Researchers measured GdRhIn5 (P4/mmm, Z = 1, single crystal, single-crystal X-ray diffraction) and found that its cell volume V is 157.8 Å³, or 22.55 Å³ per atom.